formula  symmetry  case  method  remark  result  measured
CaAl2Si2O8  P2_1, monoclinic  -  r2SCAN meta-GGA  without LO-TO splitting  top zone-centre optical mode 1120 cm⁻¹  -
Sr3B6O11F2  P21  -  r2SCAN meta-GGA  -  shear elastic modulus 49.0 GPa; modulus of elasticity 125 GPa; Poisson's ratio (μ) 0.27; density 3.71 g/cm^3; bulk modulus −V(∂P/∂V) 87.5 GPa; universal anisotropy index (5G_V/GR + KV/KR − 6) 1.9  -
InAs  P4/nmm, tetragonal  -  rev-vdW-DF2  doubtful  DOS within ~0.2 eV of EF 0.227 states/eV per atom  -
InAlAs2 (110)–Ru2Si interface  -  -  r2SCAN with HSE06 band edges  this method failed a lab check: a barrier's change between two contacts on one III–V crystal; this method failed a lab check: a barrier's change between two nitrides or other such compounds on Si or Ge  Schottky barrier height for electrons 0.439 eV; Schottky barrier height for holes 0.922 eV  -
MgPd7Cu4  P-1, triclinic  -  r2SCAN meta-GGA  -  main component Vzz of the EFG tensor at Mg 0.42 ×10²¹ V/m²; ηQ(Mg) 0.43; Mg quadrupolar coupling constant CQ (absolute value) 2.03 MHz; Mg NQR frequency ν_NQR (highest line) 0.590 MHz  -
Hf2AuGa3  Cm, monoclinic  -  r2SCAN meta-GGA  -  N_5d(EF) of Hf in states/(eV·Hf atom) 0.78; N_5d(EF) of Au in states/(eV·Au atom) 0.12; N_4s(EF) of Ga in states/(eV·Ga atom) 0.027; N_4p(EF) of Ga in states/(eV·Ga atom) 0.16  -
TiAu4Zn  C2/m, monoclinic  -  r2SCAN meta-GGA  -  CIELAB lightness L* 77; CIE a* 2; b* coordinate in CIELAB colour space 4; chroma C* 5  -
Cu2CdSiTe2S2  Fmm2, orthorhombic  -  r2SCAN meta-GGA  -  maximum squared thickness-shear coupling factor 1.2 %; max. e31,f (clamped film) 0.26 C/m2; energy-harvesting figure of merit FOM_max 0.66 GPa  -
Ag2ZnGeTe4  I-4, tetragonal  -  r2SCAN+rVV10  -  root-mean-square displacement of silver along the c axis at 298 K 0.176 Å; u_rms of Ag perpendicular to c at 298 K 0.177 Å; root-mean-square displacement of zinc along the c axis at 298 K 0.141 Å; u_rms of Zn perpendicular to c at 298 K 0.147 Å; root-mean-square displacement of germanium along the c axis at 298 K 0.113 Å; u_rms of Ge perpendicular to c at 298 K 0.116 Å  -
crystalline Hf3YN4 on amorphous Al2O3 with 7 O/nm² between them  -  -  r2SCAN meta-GGA  a learned potential made the glass  work function of the separated electrode 4.599 eV  -
Ca3Rh7B2  R-3m, rhombohedral  -  r2SCAN meta-GGA  -  CIELAB lightness L* 84; CIE a* 1; b* coordinate in CIELAB colour space 12; chroma C* 12  -
LaInSe3  Pnma  -  r2SCAN meta-GGA  -  mh* (harmonic average over directions) 0.436 m_e  -
Li4PaHf3S8  R-3m, rhombohedral  -  r2SCAN meta-GGA  -  N_6d(EF) of Pa in states/(eV·Pa atom) 0.29; N_5f(EF) of Pa in states/(eV·Pa atom) 1.09; N_5d(EF) of Hf in states/(eV·Hf atom) 0.79; N_3p(EF) of S in states/(eV·S atom) 0.072  -
Au4GaBi  C2/m, monoclinic  -  r2SCAN meta-GGA  -  mean atomic volume 21 Å^3/atom  -
melt-quenched amorphous Hf22.6La15O51.8N10.6  -  -  r2SCAN+rVV10  a learned potential made the glass  density 8.24 g/cm^3  -
C15 CaAl2  Fd-3m, cubic  (100) facet, terminated by half a plane of Al over Ca  r2SCAN meta-GGA  -  outward relaxation of surface Al atoms relative to the slab center -0.18 Å  -
Ca2CeHfAs4  P2/m, monoclinic  -  HSE06 hybrid DFT  -  computed band gap 0.4 eV  -
Rb2Cr2SnSe6  C2/m, monoclinic  -  r2SCAN+rVV10  -  electron DOS effective mass 2.4 m_e; NC (300 K) 9.6e+19 cm^-3; ΔE to next CB (same spin) 0.00 eV; hole effective mass mp* 1.0 m_e; effective hole mass for density of states calculations 2.6 m_e; effective valence band density of states (300 K) 1.1e+20 cm^-3  -
CsCuAs  C2/m, monoclinic  biaxially strained by -1.5% in the (100) plane  DFT (PBEsol)  doubtful: the k-mesh, or the interpolation on it, may be too coarse  total energy per atom referenced to zero strain 2.690 meV/atom; mean in-plane stress σ∥ (positive = tensile) -0.870 GPa  -
Ta2NbWB4  Amm2, orthorhombic  -  r2SCAN meta-GGA  -  B–B nearest-neighbor distance 1.87 Å; closest W–B contact distance 2.36 Å; closest Ta–B contact distance 2.37 Å; closest Nb–B contact distance 2.39 Å  -
Pt2Si (100) (I4/mmm)/Nb2O5 (001) (C2/c)  -  -  r2SCAN+rVV10 with HSE06 band edges  this method failed a lab check: a barrier's change between two metals on one substrate  Schottky barrier height for electrons 0.32 eV; Schottky barrier height for holes 3.79 eV  -
Rh6Zn5Al  Cmmm  -  r2SCAN meta-GGA  -  ΔEf -0.6 eV/atom  -
LiCaGaF6  P312, trigonal  (11-20) facet, 10.2 Å thin film  r2SCAN meta-GGA  -  surface ionization energy 8.8 eV  -
Mn3TeO6  R-3, rhombohedral  -  r2SCAN+U  -  computed band gap 1.6 eV  optical gap = 2.6 eV (from a plot for an indirect gap, at room temperature, by diffuse reflectance, on a powder)